First-principles data

We ran DFT-r2SCAN on Sr$_{2}$MgZn$_{3}$Si$_{4}$ (space group P$\bar{4}$m2, No. 115) and found that its Mg quadrupolar coupling magnitude is 4.27 MHz and its highest zero-field quadrupole resonance frequency of the Mg nuclei is 1.28 MHz.
When conduction electrons in Hf$_{2}$RuPdSb$_{2}$ (space group I$\bar{4}$2d, No. 122) is calculated with HSE06 + SOC, the (S²σ/τ)_max at T = 300 K is 6.3 ×10¹⁰ W/(m K² s), the (S²σ/τ)_max at T = 600 K is 18 ×10¹⁰ W/(m K² s) and the (S²σ/τ)_max at T = 900 K is 33 ×10¹⁰ W/(m K² s).
We ran mBEEF on a neutral In-on-Al antisite in In2AlP2As (space group Cm) (36-atom cell, from the pure elements) (remark: doubtful: it includes the strain energy of another functional's geometry) and found that its E$_{form}$ is 0.88 eV.
We ran DFT-HSE06 on the (001) surface of AuAlS$_{2}$ (space group C2/c, No. 15) (5.8 Å film) and found that its VBM depth below vacuum is 6.53 eV.
We ran DFT-PBEsol on nickel (Ni) (space group Pm$\bar{3}$n, No. 223) and found that its density of states N(E) averaged over approximately E$_{F}$ ± 0.2 eV is 1.999 states/eV per atom, its spin polarisation in the vicinity of the Fermi level is -79.61 % and its maximum local spin moment is 0.620 μ_B. In the lab, Ni (Fm-3m) shows an ordered moment of 0.62 μB (for Ni, neutron scattering).
When COSe (space group R3m, No. 160) is calculated with rVV10, the direction-averaged hole mass m$_{h}$ (harmonic mean) is 2.158 m_e.
We ran PET-OMat-S+D3(BJ) (machine-learned potential) on Ba$_{2}$MgS$_{2}$I$_{2}$ (space group I4/mmm, No. 139) and found that its lowest optical phonon frequency at Γ (imaginary shown as negative) is 53.76 cm⁻¹, its average κ$_{L}$ at 300 K is 1.641 W m⁻¹ K⁻¹, its lattice thermal conductivity perpendicular to the c axis at 300 K is 2.113 W m⁻¹ K⁻¹, its lattice thermal conductivity parallel to c (300 K) is 0.698 W m⁻¹ K⁻¹ and its isotopically pure lattice thermal conductivity κ$_{pure}$ at 300 K, averaged over x, y and z is 1.663 W m⁻¹ K⁻¹.
We ran DFT-r2SCAN on Ca$_{2}$RhN$_{2}$ (space group C2/m, No. 12) and found that its plasma energy is 0.87 eV, its rms band velocity at the Fermi level is 1.64 ×10⁵ m/s, its electrical resistivity times electron MFP is 124 ×10⁻¹⁶ Ω m², its lowest plasma frequency ω$_{p}$ is 0.44 eV, its highest plasma frequency ω$_{p}$ in any direction is 1.29 eV and its product of resistivity and electron mean free path along the most favourable axis is 63.3 ×10⁻¹⁶ Ω m².
When SrAuGa$_{3}$ (space group Cmcm, No. 63) is calculated with DFT-r2SCAN, the V$_{zz}$(Sr) is 3.04 ×10²¹ V/m², the η$_{Q}$(Sr) is 0.13, the Sr quadrupolar coupling magnitude is 22.4 MHz and the highest zero-field quadrupole resonance frequency of the Sr nuclei is 3.73 MHz.
We ran DFT-HSE06 on Sr$_{2}$CaBi$_{2}$ (space group Ibam, No. 72) and found that its theoretical electronic band gap is 1.04 eV.
We ran r2SCAN + SOC on conduction electrons in Sc$_{4}$SeS$_{5}$ (space group C2/m, No. 12) (remark: The undoped crystal's own electrons and holes change the coefficient by 10 μV/K or more up to 10¹⁹ per cm³ at 600 K and up to 10¹⁹ at 900 K, and the second set's often at heavier doping and lower temperature too. Those values hang on the gap, and on giving electrons and holes the same relaxation time. r2SCAN usually makes a gap too narrow. HSE06 gives these bands a gap of 0.95 eV) and found that its thermoelectric power (TEP) at 300 K with doping of 1e+18 per cubic centimetre is -488 μV/K, its thermoelectric power (TEP) at 300 K with doping of 1e+19 per cubic centimetre is -290 μV/K, its thermoelectric power (TEP) at 300 K with doping of 1e+20 per cubic centimetre is -99 μV/K and its thermoelectric power (TEP) at 300 K with doping of 1e+21 per cubic centimetre is -12 μV/K.
When LaRu$_{2}$GeC (space group Cmcm, No. 63) is calculated with DFT-r2SCAN, the La 5d electron count per atom (filled states) is 2.1, the La 4f electron count per atom (filled states) is 0.2, the occupied La 4f band center relative to the Fermi level is -2.07 eV, the Ru 4d electron count per atom (filled states) is 7.2, the occupied Ru 4d band center relative to the Fermi level is -2.63 eV and the Ge 4s electron count per atom (filled states) is 1.3.